DFT results

Q: What does HSE06 give for Heusler HfPd2Sn in Fm-3m (+1.6% biaxial strain in the (001) plane)?
A: The computed E_gap is 0.00 eV.

Q: What does HSE06 give for monoclinic Hg2 Mg1 S2 Se4 Zn3 in Cm?
A: The computed E_gap is 1.53 eV.

Task: estimate the HSE06 result for monoclinic Cs3 Cu2 P2 Rb1 in Pm (-3.6% biaxial strain in the (100) plane, other dimensions held).
Answer: computed E_gap 1.44 eV

Q: What does r²SCAN give for orthorhombic Hf2 La1 N4 in Pnma?
A: The computed E_gap is 0.00 eV.

Task: estimate the optB86b-vdW result for tetragonal Cr1 Pt5 in P4/mmm.
Answer: computed E_gap 0.00 eV

Task: estimate the r²SCAN result for La4MgIn12 in Im-3m.
Answer: computed E_gap 0.00 eV

Q: What does r²SCAN give for cubic Ge13 Nd3 Rh4 in Pm-3n (remark: 4f levels left out)?
A: The computed E_gap is 0.00 eV.

Task: estimate the GW (G0W0 from r2SCAN) result for orthorhombic Ca1 Fe1 O1 Se1 in Cmc2_1.
Answer: computed E_gap 1.91 eV
As measured, it has a band gap of 2.11 eV (polar orthorhombic layered polymorph (Cmc21), powder, diffuse reflectance UV-visible spectroscopy).

Q: What does HSE06 give for triclinic Fe5 Li5 O24 Si7 in P1?
A: The computed E_gap is 4.17 eV.

Task: estimate the HSE06 result for trigonal Bi1 O6 Pt1 Ra1 in P312.
Answer: computed E_gap 1.20 eV

Q: What does HISS give for monoclinic H3 Li1 O6 Se2 in Pc (on the r2SCAN structure)?
A: The computed E_gap is 6.60 eV.
Experiment gives it an optical gap of 4.9 eV (single crystal, 298 K, approximate value, optical absorption edge).

Q: What does r²SCAN give for tetragonal Ga1 In4 Ir1 Y1 in P4/mmm?
A: The computed E_gap is 0.00 eV.